At the HSE06+BSE level, the cesium rubidium iridium hydride Cs₂RbIrH₆ (Fm3̄m) shows a refractive index at λ = 589 nm from the Bethe–Salpeter equation of 2.070.
According to r²SCAN+rVV10, the potassium manganese scandium telluride K₃MnSc₃Te₈ (R3̄m) has a magnetic moment of 0.22 μ_B/atom.
At the DFT (r2SCAN) level, CoNi₄Cu intermetallic (P4/mmm) shows a plasma energy of 6.48 eV, a vF,rms of 3.76 ×10⁵ m/s, a ρ·λ of 6.04 ×10⁻¹⁶ Ω m², a smallest intraband plasma frequency of 6.39 eV, a largest principal value of ωp of 6.52 eV and an electrical resistivity times electron mean free path (ρ·λ) for transport along the best axis of 5.64 ×10⁻¹⁶ Ω m².
According to DFT (r2SCAN), the Nb₄B₃C₂ (001) surface (Cmcm) (top layer Nb₄B₃C₂, then Nb₄B₃C₂) has a specific surface energy of 3.12 J/m2.
At the r²SCAN+rVV10 level, Rb2NaTaSe4 (Fddd) shows a first-neighbor distance r(Ta–Se) of 2.40 Å, a first-neighbor distance r(Na–Se) of 2.75 Å and a first-neighbor distance r(Rb–Se) of 3.61 Å.
At the r²SCAN+rVV10 level, a Re(0001) contact to 1L-GaTe shows an unrelaxed work of separation W_sep of 1.153 J/m2, an interface distance d of 2.592 Å, a contact work function of 5.160 eV and a vacuum level change (sheet-covered minus bare surface) of -1.106 eV.
At the r²SCAN+rVV10 level, Li2SrI4 (C2/m) shows a convex hull distance ΔE_hull of 26 meV per atom, an atomisation energy per atom of 3.16 eV atom⁻¹, a crystal density of 3.80 g cm⁻³ and a SOC-corrected formation energy of -1.571 eV atom⁻¹.
According to mBEEF, FePtNi intermetallic (I4mm) has a mean density of states in a window of roughly ±0.2 eV centred on EF of 0.621 states/eV per atom, a mean Fermi speed of 5.080 10⁵ m/s, a spin polarisation in the vicinity of the Fermi level of -47.76 % and a largest atomic spin magnetic moment of 3.117 μ_B.
At the r²SCAN+rVV10 level, La5Bi4Te (Immm) shows an optical absorption per unit volume of a small spherical particle in water between 400 and 700 nm of 11 μm²/μm³ and an optical absorption per unit volume of a small spherical particle in water between 700 and 1350 nm of 2.9 μm²/μm³.
At the DFT (r2SCAN) level, V₂Pd₈Pt intermetallic (C2/m) shows an electric field gradient Vzz at V of 1.06 ×10²¹ V/m², an EFG asymmetry parameter η at the V site of 0.83, a V quadrupolar coupling magnitude of 1.33 MHz and a position of the highest-frequency peak in the vanadium NQR spectrum of 0.264 MHz.
According to DFT (r2SCAN), the barium rhenium oxide Ba₄Re₆O₁₉ (I23) has a computed energy gap including spin-orbit interaction of 0.00 eV.
At the a hybrid's calculation of manganese's light (HSE06 ΔSCF on r²SCAN+U's structure, scaled to measurement) level, Ag₂Cd₂P₃S₉ (C2/m) shows a Mn²⁺ emission energy of 1.39 eV.
According to DFT (r2SCAN), the calcium germanide Ca₃Ge₅ (Cmcm) has a real part ε1 of the complex permittivity for 633 nm light of 8.5 and an imaginary part of the relative permittivity at 633 nm of 18.
Measurements on Fe23B6 (Fm-3m) find a density of 7.38 g/cm³ (theoretical density). According to DFT (r2SCAN), Cr23C6-type Fe₂₃B₆ has a crystal density of 7.39 g cm⁻³, a decomposition energy ΔEd (compound minus competing phases) of 33 meV per atom, an atomisation energy per atom of 5.10 eV atom⁻¹ and an electronic density of states at the Fermi level N(EF) of 0.51 per eV per atom.
At the DFT (r2SCAN) level, Eu₂Ir₂GeC (Immm) shows a reflectivity (450 nm) of 33 %, a reflectivity (550 nm) of 41 %, a reflectivity (633 nm) of 46 % and a reflectivity (650 nm) of 47 %.
At the DFT (r2SCAN) level, the lanthanum platinum germanide La₅Pt₂Ge₅ (C2/m) shows a real part ε1 of the complex permittivity for 633 nm light of 3.9 and an imaginary part of the relative permittivity at 633 nm of 15.